Calculated properties

Formula	Symmetry	Case	Functional	Remark	Result	experiment
MnNiAs	P-62m	-	DFT-PBE	-	ρ 7.85 g/cc; cohesion energy 4.12 eV/atom; electronic density of states at the Fermi level N(E_F) 0.50 per eV per atom	-
hexagonal tungsten carbide	P-6m2, hexagonal	+2.25% biaxial strain in the (10-10) plane, other dimensions held	DFT-PBEsol	-	average DOS within approximately ±0.2 eV of the Fermi level 0.140 states/eV per atom; orientationally averaged unscreened plasma frequency 3.037 eV; product of resistivity and electron mean free path, averaged over directions 29.04 10⁻¹⁶ Ω m²; ΔE vs. the undeformed cell 31.91 meV/atom; direction-averaged in-plane stress σ_ip (positive for tension) 21.14 GPa	-
YScAlN3	P3m1	-	RPBE	-	calculated direct band gap 1.526 eV	-
PrZr3F15	R3m, rhombohedral	-	DFT-r2SCAN	4f moments left out	magnetic moment per atom 0.00 Bohr magnetons per atom	-
MgCd2Sb2	P-3m1, trigonal	-	r2SCAN+rVV10	-	ρ 6.22 g/cc; E_hull (compound itself excluded from the hull) 22 meV/atom; cohesion energy 2.20 eV/atom; electronic density of states at the Fermi level N(E_F) 0.14 per eV per atom	-
Ba2EuO3	P-3m1, trigonal	-	r2SCAN+rVV10	-	ΔH_f -2.90 eV/atom	-
Cu2Cd(CN)4	C2/m	-	DFT-r2SCAN	-	ρ 3.09 g/cc; E_hull (compound itself excluded from the hull) 315 meV/atom; cohesion energy 5.01 eV/atom	-
wurtzite zinc telluride	P6_3mc, hexagonal	-	PET-OMAD-S (machine-learned potential)	-	volume 28.0 Å³/atom	volume = 27.59 Å³/atom (diffraction)
Si: the Si(001) surface with 4 Cl and 2 Si added, structure 624bbf	-	-	DFT-r2SCAN	-	net change in energy since the start -0.87 eV	-
Na2Ca2ThO5	C2/m, monoclinic	-	DFT-r2SCAN	-	ρ 5.03 g/cc; E_hull (compound itself excluded from the hull) 24 meV/atom; cohesion energy 5.61 eV/atom	-
AgSnN	P6_3mc, hexagonal	-	PET-OMat-S (machine-learned potential)	-	wavenumber of the lowest-lying optical phonon at the Brillouin zone centre (negative if imaginary) -51.36 cm-1	-
NaMn3B2O9	C2/m, monoclinic	-	DFT-r2SCAN	the magnetic order is undecided	max. atomic moment 2.20 μ_B; spontaneous magnetization 0.64 T; absolute DOS spin polarization at E_F 100 %; ferromagnetic stabilization energy relative to the lowest competing magnetic order 0.0 meV per magnetic atom	-
zinc silicon nitride (ZnSiN2)	R3m, rhombohedral	-0.75% biaxial strain in the (0001) plane	vdW-DF	-	calculated bandgap energy 0.73 eV	-
potassium disulfide (K2S2)	P-62m, hexagonal	-	the Bethe-Salpeter equation (on r2SCAN's bands)	-	BSE-calculated electron–hole binding energy of the lowest-lying spin-singlet exciton 1.547 eV; energy spacing from the lowest singlet exciton (S_1) to the first nondark one 0.000 meV; singlet–triplet exchange splitting of the lowest exciton 640.1 meV	-
InGaTe2	Pm	-	HSE06+D3	-	calculated bandgap energy 0.81 eV	-
HfS2	P-3m1	-	DFT-r2SCAN	-	calculated bandgap energy 1.55 eV	band gap = 2.0 eV (indirect)
indium antimonide (InSb)	-	at 8 GPa	DFT-PBE	-	volume 31.1 Å³/atom	InSb (F-43m) at ambient pressure: volume = 34.12 Å³/atom (diffraction)
CsCl-type LaMg	-	-	DFT-r2SCAN	-	ρ 4.30 g/cc; cohesion energy 2.95 eV/atom	-
CaMnF6	R-3, rhombohedral	-	r2SCAN+U	-	ΔH_f -3.21 eV/atom	-
TiTaRu2	P4/mmm	(110) surface, 8.7 Å film	DFT (LDA)	doubtful: it includes the strain energy of another functional's geometry	γ_surf 2.71 J m-2	-
KAu3Ga2	P6/mmm, hexagonal	-	DFT-r2SCAN	-	calculated bandgap energy 0.00 eV	-
rock-salt lead sulfide	-	neutral antisite Pb on the S sublattice, 54-atom cell	DFT-PBEsol	doubtful: the moment doesn't fit the electron count, so bands are partly filled on this k-mesh	calculated occupied-unoccupied gap 0.000 eV	-
Ce3N4	R-3m, rhombohedral	-	DFT-r2SCAN	-	volume 15.3 Å³/atom	-
CdFeMo2O8	I-4, tetragonal	-	r2SCAN+U	-	max. atomic moment 3.61 μ_B; spontaneous magnetization 0.00 T; ferromagnetic stabilization energy relative to the lowest competing magnetic order -1.5 meV per magnetic atom	-
SrTiGeO5	P2_1/c, monoclinic	-	DFT-r2SCAN	-	ΔH_f -2.86 eV/atom	-
Sc3NiPt3	R-3, rhombohedral	-	DFT-r2SCAN	-	calculated bandgap energy 0.00 eV	-
RbLi3S2	P-3m1	-	r2SCAN+rVV10	-	ΔH_f -1.42 eV/atom	-
Ni3Ga4	C2/m, monoclinic	-	r2SCAN+rVV10	-	calculated bandgap energy 0.00 eV	-
sodium hexafluoronickelate(III) (Na3NiF6)	C2/m, monoclinic	-	r2SCAN+U	-	ΔH_f -2.56 eV/atom	-
K3CuAu2As2	C2/m, monoclinic	-	r2SCAN+rVV10 with independent particles and HSE06's gap	-	independent-particle electronic dielectric constant 8.50; spread of the absorption onset energy E_onset between polarisations 1.09 eV; photovoltaic efficiency limit for an absorber thickness of 500 nm 30.0 %; optical absorption coefficient α at 589 nm 9.24 per μm	-
Ta2TiC3	P-3m1, trigonal	-	DFT-r2SCAN	-	phonon-limited basal-plane resistivity at 300 K 19.27 micro-ohm cm; c-axis ρ_e-ph at 300 K 17.91 micro-ohm cm; electron-phonon coupling constant λ 0.685; electronic mean free path at T = 300 K 4.823 nm	-
Ba2Cd	I4/mmm, tetragonal	-	DFT-PBEsol	-	ratio of the resistivity along the least conductive direction to that along the most conductive 1.50; phonon-limited resistivity along the most conductive direction at 300 K 36.38 micro-ohm cm; electrical resistivity of a square nanowire 8 nm wide at 300 K 50.7 micro-ohm cm	-